Simulation summary

| Compound | Space group | System | Method | Result | expt. |
|---|---|---|---|---|---|
| hexagonal Be | P63/mmc | under 4.5 GPa pressure | PET-OMAD-S (machine-learned potential) | frequency of the lowest Γ-point optical mode (negative values denote imaginary frequencies) 478.4 cm⁻¹; mean linear thermal expansivity at 300 K 8.657 ×10⁻⁶ K⁻¹; basal-plane linear expansion coefficient α_⊥ at 300 K 8.990 ×10⁻⁶ K⁻¹; linear thermal expansion coefficient parallel to the c axis at 300 K 7.991 ×10⁻⁶ K⁻¹; overall Grueneisen parameter (T = 300 K) 1.079; heat capacity at constant pressure (300 K) 15.21 J/(mol K) | Be (A3, P63/mmc) at ambient pressure: linear thermal expansion coefficient 11 10⁻⁶/K (single crystal, along c); Be (P63/mmc) at ambient pressure: Grüneisen parameter 1.17 (at normal volume (V/V0 = 1)); Be (hcp, P63/mmc) at ambient pressure: linear thermal expansion coefficient 11.5 10⁻⁶/K (293 K), linear thermal expansion coefficient 12.3 10⁻⁶/K (in the basal plane, 293 K); Be (hexagonal, P63/mmc) at ambient pressure: heat capacity 16.45 J/(mol K) (298 K) |
| tetragonal Ru2Al3 | I4/mmm | - | PET-OMAD-S (machine-learned potential) | frequency of the lowest Γ-point optical mode (negative values denote imaginary frequencies) 143.1 cm⁻¹; mean linear thermal expansivity at 300 K 8.827 ×10⁻⁶ K⁻¹; overall Grueneisen parameter (T = 300 K) 1.748; heat capacity at constant pressure (300 K) 110.70 J/(mol K); S(298.15 K) 116.40 J/(mol K) | - |
| hcp Re | P63/mmc | under 8 GPa pressure | PET-OMAD-S (machine-learned potential) | frequency of the lowest Γ-point optical mode (negative values denote imaginary frequencies) 120.2 cm⁻¹; mean linear thermal expansivity at 300 K 8.661 ×10⁻⁶ K⁻¹; basal-plane linear expansion coefficient α_⊥ at 300 K 8.550 ×10⁻⁶ K⁻¹; linear thermal expansion coefficient parallel to the c axis at 300 K 8.885 ×10⁻⁶ K⁻¹; overall Grueneisen parameter (T = 300 K) 3.373; heat capacity at constant pressure (300 K) 24.61 J/(mol K) | Re (P63/mmc) at ambient pressure: linear thermal expansion coefficient 6.25 10⁻⁶/K (along c, 293 to 1200 K), Grüneisen parameter 2.44; Re (hcp (A3), P63/mmc) at ambient pressure: linear thermal expansion coefficient 6.7 10⁻⁶/K (in the basal plane, 293 to 773 K); Re (hexagonal, P63/mmc) at ambient pressure: linear thermal expansion coefficient 6.6 10⁻⁶/K, heat capacity 25.7 J/(mol K) (298 K) |
| ilmenite-type MgGeO3 | - | - | PET-OMAD-S (machine-learned potential) | frequency of the lowest Γ-point optical mode (negative values denote imaginary frequencies) 194.3 cm⁻¹; mean linear thermal expansivity at 300 K 7.323 ×10⁻⁶ K⁻¹; basal-plane linear expansion coefficient α_⊥ at 300 K 7.522 ×10⁻⁶ K⁻¹; linear thermal expansion coefficient parallel to the c axis at 300 K 6.927 ×10⁻⁶ K⁻¹; overall Grueneisen parameter (T = 300 K) 1.231; heat capacity at constant pressure (300 K) 90.75 J/(mol K) | linear thermal expansion coefficient 7.77 10⁻⁶/K (333 K, X-ray powder diffraction), linear thermal expansion coefficient 6.84 10⁻⁶/K (in the basal plane, 315 K, X-ray powder diffraction) |
| chalcopyrite AgGaSe2 | I-42d | - | PET-OMAD-S (machine-learned potential) | frequency of the lowest Γ-point optical mode (negative values denote imaginary frequencies) 22.87 cm⁻¹; mean linear thermal expansivity at 300 K 7.095 ×10⁻⁶ K⁻¹; overall Grueneisen parameter (T = 300 K) 0.739; heat capacity at constant pressure (300 K) 95.80 J/(mol K); S(298.15 K) 164.96 J/(mol K) | linear thermal expansion coefficient 6.5 10⁻⁶/K (chalcopyrite, 301 K, average over axes, X-ray powder diffraction), standard entropy 159.6 J/(mol K) (298 K, EMF) |
| trigonal TiSiC2 | P3m1 | - | PBEsol | frequency of the lowest Γ-point optical mode (negative values denote imaginary frequencies) 200.3 cm⁻¹; mean linear thermal expansivity at 300 K 2.157 ×10⁻⁶ K⁻¹; overall Grueneisen parameter (T = 300 K) 0.479; heat capacity at constant pressure (300 K) 64.28 J/(mol K); S(298.15 K) 52.12 J/(mol K) | - |
| SiGe | Imm2 | - | PBEsol | frequency of the lowest Γ-point optical mode (negative values denote imaginary frequencies) 93.92 cm⁻¹; mean linear thermal expansivity at 300 K 3.747 ×10⁻⁶ K⁻¹; overall Grueneisen parameter (T = 300 K) 0.518; heat capacity at constant pressure (300 K) 43.40 J/(mol K); S(298.15 K) 52.92 J/(mol K) | - |
| delafossite ScCuO2 | R-3m | - | PBEsol | frequency of the lowest Γ-point optical mode (negative values denote imaginary frequencies) 134.7 cm⁻¹; mean linear thermal expansivity at 300 K 3.051 ×10⁻⁶ K⁻¹; basal-plane linear expansion coefficient α_⊥ at 300 K 5.873 ×10⁻⁶ K⁻¹; linear thermal expansion coefficient parallel to the c axis at 300 K -2.594 ×10⁻⁶ K⁻¹; overall Grueneisen parameter (T = 300 K) 0.496; heat capacity at constant pressure (300 K) 78.76 J/(mol K) | - |
| SrZn5 | P6/mmm | - | PBEsol | frequency of the lowest Γ-point optical mode (negative values denote imaginary frequencies) 93.44 cm⁻¹; mean linear thermal expansivity at 300 K 22.07 ×10⁻⁶ K⁻¹; basal-plane linear expansion coefficient α_⊥ at 300 K 25.96 ×10⁻⁶ K⁻¹; linear thermal expansion coefficient parallel to the c axis at 300 K 14.30 ×10⁻⁶ K⁻¹; overall Grueneisen parameter (T = 300 K) 1.888; heat capacity at constant pressure (300 K) 151.92 J/(mol K) | - |
| NiCu2Al | P2/m | - | PET-OMAD-S (machine-learned potential) | frequency of the lowest Γ-point optical mode (negative values denote imaginary frequencies) 99.12 cm⁻¹; mean linear thermal expansivity at 300 K 13.16 ×10⁻⁶ K⁻¹; overall Grueneisen parameter (T = 300 K) 1.812; heat capacity at constant pressure (300 K) 93.56 J/(mol K); S(298.15 K) 115.88 J/(mol K) | - |
| MoSi3C4 | P3m1 | - | PET-OMAD-S (machine-learned potential) | frequency of the lowest Γ-point optical mode (negative values denote imaginary frequencies) 102.3 cm⁻¹; mean linear thermal expansivity at 300 K 1.618 ×10⁻⁶ K⁻¹; overall Grueneisen parameter (T = 300 K) 0.437; heat capacity at constant pressure (300 K) 124.32 J/(mol K); S(298.15 K) 108.32 J/(mol K) | - |
| SrRh2 | Fd-3m | - | PBEsol | frequency of the lowest Γ-point optical mode (negative values denote imaginary frequencies) 80.36 cm⁻¹; mean linear thermal expansivity at 300 K 12.34 ×10⁻⁶ K⁻¹; overall Grueneisen parameter (T = 300 K) 2.065; heat capacity at constant pressure (300 K) 76.53 J/(mol K); S(298.15 K) 121.65 J/(mol K) | - |
| tetragonal InAlP2 | P-4m2 | - | PBEsol | frequency of the lowest Γ-point optical mode (negative values denote imaginary frequencies) 95.58 cm⁻¹; mean linear thermal expansivity at 300 K 3.547 ×10⁻⁶ K⁻¹; overall Grueneisen parameter (T = 300 K) 0.514; heat capacity at constant pressure (300 K) 86.84 J/(mol K); S(298.15 K) 107.08 J/(mol K) | - |
| tetragonal Co2ScSi2 | I4/mmm | - | PBEsol | frequency of the lowest Γ-point optical mode (negative values denote imaginary frequencies) 196.8 cm⁻¹; mean linear thermal expansivity at 300 K 7.953 ×10⁻⁶ K⁻¹; overall Grueneisen parameter (T = 300 K) 1.517; heat capacity at constant pressure (300 K) 108.70 J/(mol K); S(298.15 K) 111.25 J/(mol K) | - |
| defect chalcopyrite CdGa2Se4 | I-4 | - | PET-OMAD-S (machine-learned potential) | frequency of the lowest Γ-point optical mode (negative values denote imaginary frequencies) 63.92 cm⁻¹; mean linear thermal expansivity at 300 K 9.373 ×10⁻⁶ K⁻¹; overall Grueneisen parameter (T = 300 K) 0.632; heat capacity at constant pressure (300 K) 166.95 J/(mol K); S(298.15 K) 269.01 J/(mol K) | linear thermal expansion coefficient 14 10⁻⁶/K (along a, 300 to 873 K) |
| tetragonal In2GaN3 | I-4m2 | - | PBEsol | frequency of the lowest Γ-point optical mode (negative values denote imaginary frequencies) 101.6 cm⁻¹; mean linear thermal expansivity at 300 K 4.098 ×10⁻⁶ K⁻¹; overall Grueneisen parameter (T = 300 K) 0.809; heat capacity at constant pressure (300 K) 115.02 J/(mol K); S(298.15 K) 125.34 J/(mol K) | - |
| ScCuSn | F-43m | - | PBEsol | frequency of the lowest Γ-point optical mode (negative values denote imaginary frequencies) 185.6 cm⁻¹; mean linear thermal expansivity at 300 K 11.03 ×10⁻⁶ K⁻¹; overall Grueneisen parameter (T = 300 K) 1.553; heat capacity at constant pressure (300 K) 71.94 J/(mol K); S(298.15 K) 96.96 J/(mol K) | - |
| CuAl3 | I4/mmm | - | PBEsol | frequency of the lowest Γ-point optical mode (negative values denote imaginary frequencies) 119.1 cm⁻¹; mean linear thermal expansivity at 300 K 20.42 ×10⁻⁶ K⁻¹; basal-plane linear expansion coefficient α_⊥ at 300 K 20.76 ×10⁻⁶ K⁻¹; linear thermal expansion coefficient parallel to the c axis at 300 K 19.74 ×10⁻⁶ K⁻¹; overall Grueneisen parameter (T = 300 K) 2.382; heat capacity at constant pressure (300 K) 96.60 J/(mol K) | - |
| hexagonal PtSn | - | under 6 GPa pressure | PBEsol | frequency of the lowest Γ-point optical mode (negative values denote imaginary frequencies) 86.43 cm⁻¹; mean linear thermal expansivity at 300 K 7.274 ×10⁻⁶ K⁻¹; basal-plane linear expansion coefficient α_⊥ at 300 K 7.695 ×10⁻⁶ K⁻¹; linear thermal expansion coefficient parallel to the c axis at 300 K 6.431 ×10⁻⁶ K⁻¹; overall Grueneisen parameter (T = 300 K) 1.846; heat capacity at constant pressure (300 K) 49.22 J/(mol K) | PtSn (P63/mmc) at ambient pressure: heat capacity 50.2 J/(mol K) (298.15 K) |
| ThCr2Si2-type LaCo2Si2 | I4/mmm | - | PBEsol | frequency of the lowest Γ-point optical mode (negative values denote imaginary frequencies) 155.7 cm⁻¹; mean linear thermal expansivity at 300 K 8.755 ×10⁻⁶ K⁻¹; overall Grueneisen parameter (T = 300 K) 1.411; heat capacity at constant pressure (300 K) 114.35 J/(mol K); S(298.15 K) 133.85 J/(mol K) | - |
| AuCu3-type ScIn3 | - | - | PET-OMAD-S (machine-learned potential) | frequency of the lowest Γ-point optical mode (negative values denote imaginary frequencies) 89.85 cm⁻¹; mean linear thermal expansivity at 300 K 15.30 ×10⁻⁶ K⁻¹; overall Grueneisen parameter (T = 300 K) 1.577; heat capacity at constant pressure (300 K) 99.08 J/(mol K); S(298.15 K) 167.32 J/(mol K) | - |
| cubic Li2PdIn | F-43m | - | PET-OMAD-S (machine-learned potential) | frequency of the lowest Γ-point optical mode (negative values denote imaginary frequencies) 142.7 cm⁻¹; mean linear thermal expansivity at 300 K 18.88 ×10⁻⁶ K⁻¹; overall Grueneisen parameter (T = 300 K) 1.552; heat capacity at constant pressure (300 K) 92.28 J/(mol K); S(298.15 K) 125.52 J/(mol K) | - |
| BaAuSb | P63/mmc | - | PBEsol | frequency of the lowest Γ-point optical mode (negative values denote imaginary frequencies) 45.15 cm⁻¹; mean linear thermal expansivity at 300 K 14.42 ×10⁻⁶ K⁻¹; basal-plane linear expansion coefficient α_⊥ at 300 K 11.89 ×10⁻⁶ K⁻¹; linear thermal expansion coefficient parallel to the c axis at 300 K 19.46 ×10⁻⁶ K⁻¹; overall Grueneisen parameter (T = 300 K) 1.524; heat capacity at constant pressure (300 K) 75.00 J/(mol K) | - |
| B19 WIr | - | - | PBEsol | frequency of the lowest Γ-point optical mode (negative values denote imaginary frequencies) 101.2 cm⁻¹; mean linear thermal expansivity at 300 K 5.475 ×10⁻⁶ K⁻¹; overall Grueneisen parameter (T = 300 K) 2.204; heat capacity at constant pressure (300 K) 49.00 J/(mol K); S(298.15 K) 68.86 J/(mol K) | - |
| hexagonal LaI3 | P63/m | - | PBEsol | frequency of the lowest Γ-point optical mode (negative values denote imaginary frequencies) 53.70 cm⁻¹; mean linear thermal expansivity at 300 K 21.78 ×10⁻⁶ K⁻¹; overall Grueneisen parameter (T = 300 K) 1.458; heat capacity at constant pressure (300 K) 101.08 J/(mol K); S(298.15 K) 197.08 J/(mol K) | LaI3 (Cmcm): heat capacity 23.899 cal/(mol K) (298 K); LaI3 (orthorhombic, Cmcm): standard entropy 213 J/(mol K) |
| low-temperature LaIr2Si2 | - | - | PBEsol | frequency of the lowest Γ-point optical mode (negative values denote imaginary frequencies) 115.4 cm⁻¹; mean linear thermal expansivity at 300 K 7.088 ×10⁻⁶ K⁻¹; overall Grueneisen parameter (T = 300 K) 1.575; heat capacity at constant pressure (300 K) 114.60 J/(mol K); S(298.15 K) 148.80 J/(mol K) | - |
| LaScO3 | P-6m2 | - | PET-OMAD-S (machine-learned potential) | frequency of the lowest Γ-point optical mode (negative values denote imaginary frequencies) 127.8 cm⁻¹; mean linear thermal expansivity at 300 K 12.16 ×10⁻⁶ K⁻¹; basal-plane linear expansion coefficient α_⊥ at 300 K 13.91 ×10⁻⁶ K⁻¹; linear thermal expansion coefficient parallel to the c axis at 300 K 8.654 ×10⁻⁶ K⁻¹; overall Grueneisen parameter (T = 300 K) 2.381; heat capacity at constant pressure (300 K) 106.70 J/(mol K) | - |
| trigonal BAl2As3 | P3m1 | - | PET-OMAD-S (machine-learned potential) | frequency of the lowest Γ-point optical mode (negative values denote imaginary frequencies) 61.15 cm⁻¹; mean linear thermal expansivity at 300 K 4.449 ×10⁻⁶ K⁻¹; basal-plane linear expansion coefficient α_⊥ at 300 K 5.867 ×10⁻⁶ K⁻¹; linear thermal expansion coefficient parallel to the c axis at 300 K 1.613 ×10⁻⁶ K⁻¹; overall Grueneisen parameter (T = 300 K) 0.592; heat capacity at constant pressure (300 K) 127.20 J/(mol K) | - |
| CaGaGeH | P3m1 | - | PBEsol | frequency of the lowest Γ-point optical mode (negative values denote imaginary frequencies) 149.3 cm⁻¹; mean linear thermal expansivity at 300 K 15.62 ×10⁻⁶ K⁻¹; basal-plane linear expansion coefficient α_⊥ at 300 K 11.26 ×10⁻⁶ K⁻¹; linear thermal expansion coefficient parallel to the c axis at 300 K 24.34 ×10⁻⁶ K⁻¹; overall Grueneisen parameter (T = 300 K) 1.275; heat capacity at constant pressure (300 K) 79.00 J/(mol K) | - |
| CaH2 | Fm-3m | - | PET-OMAD-S (machine-learned potential) | frequency of the lowest Γ-point optical mode (negative values denote imaginary frequencies) 724.3 cm⁻¹; mean linear thermal expansivity at 300 K 16.79 ×10⁻⁶ K⁻¹; overall Grueneisen parameter (T = 300 K) 1.384; heat capacity at constant pressure (300 K) 38.97 J/(mol K); S(298.15 K) 35.97 J/(mol K) | CaH2 (Pnma): heat capacity 41 J/(mol K) (298.15 K), standard entropy 42 J/(mol K) (298.15 K) |
| C15 CaNi2 | Fd-3m | - | PBEsol | frequency of the lowest Γ-point optical mode (negative values denote imaginary frequencies) 154.3 cm⁻¹; mean linear thermal expansivity at 300 K 13.48 ×10⁻⁶ K⁻¹; overall Grueneisen parameter (T = 300 K) 1.553; heat capacity at constant pressure (300 K) 73.32 J/(mol K); S(298.15 K) 94.17 J/(mol K) | - |
| CuAu-I ordered InGaAs2 | P-4m2 | - | PBEsol | frequency of the lowest Γ-point optical mode (negative values denote imaginary frequencies) 57.35 cm⁻¹; mean linear thermal expansivity at 300 K 5.693 ×10⁻⁶ K⁻¹; overall Grueneisen parameter (T = 300 K) 0.678; heat capacity at constant pressure (300 K) 94.60 J/(mol K); S(298.15 K) 145.64 J/(mol K) | - |